{"formula": "orthorhombic zinc germanium dinitride", "xc": "r2SCAN", "dω_max/dP [cm-1/GPa]": 4.8, "Gruneisen parameter of the highest phonon mode": 1.14, "γ_min for phonon modes with ω ≥ 50 cm-1": -0.1, "bulk modulus B [GPa]": 186}
{"formula": "TiHoSi", "sg": "P4/nmm", "xc": "r2SCAN", "dω_max/dP [cm-1/GPa]": 4.3, "Gruneisen parameter of the highest phonon mode": 1.32, "γ_min for phonon modes with ω ≥ 50 cm-1": 0.09, "bulk modulus B [GPa]": 97}
{"formula": "Zn4Pd13La6", "sg": "Im-3m", "xc": "r2SCAN", "dω_max/dP [cm-1/GPa]": 4.7, "Gruneisen parameter of the highest phonon mode": 2.59, "γ_min for phonon modes with ω ≥ 50 cm-1": 0.6, "bulk modulus B [GPa]": 105}
{"formula": "ZnAl2Te4", "sg": "I-4", "xc": "r2SCAN+rVV10", "dω_max/dP [cm-1/GPa]": 7.7, "Gruneisen parameter of the highest phonon mode": 0.88, "γ_min for phonon modes with ω ≥ 50 cm-1": -0.1, "bulk modulus B [GPa]": 37}
{"formula": "yttrium palladium borocarbide (YPd2B2C)", "sg": "I4/mmm", "xc": "r2SCAN", "dω_max/dP [cm-1/GPa]": 6.3, "Gruneisen parameter of the highest phonon mode": 0.85, "γ_min for phonon modes with ω ≥ 50 cm-1": 0.85, "bulk modulus B [GPa]": 183}
{"formula": "ε-indium(II) selenide", "sg": "P-6m2", "xc": "r2SCAN+rVV10", "dω_max/dP [cm-1/GPa]": 4.8, "Gruneisen parameter of the highest phonon mode": 0.53, "γ_min for phonon modes with ω ≥ 50 cm-1": 0.32, "bulk modulus B [GPa]": 25, "experimental value": "InSe (3-layer polytype, R3m): bulk modulus 35 GPa (ultrasonic measurement)"}
{"formula": "NbAu3Te4", "sg": "P-43m", "xc": "r2SCAN+rVV10", "dω_max/dP [cm-1/GPa]": -0.3, "Gruneisen parameter of the highest phonon mode": -0.04, "γ_min for phonon modes with ω ≥ 50 cm-1": -0.3, "bulk modulus B [GPa]": 33}
{"formula": "CoCsF3", "sg": "C2/m", "xc": "r2SCAN+U", "dω_max/dP [cm-1/GPa]": 15.1, "Gruneisen parameter of the highest phonon mode": 1.53, "γ_min for phonon modes with ω ≥ 50 cm-1": 0.05, "bulk modulus B [GPa]": 48}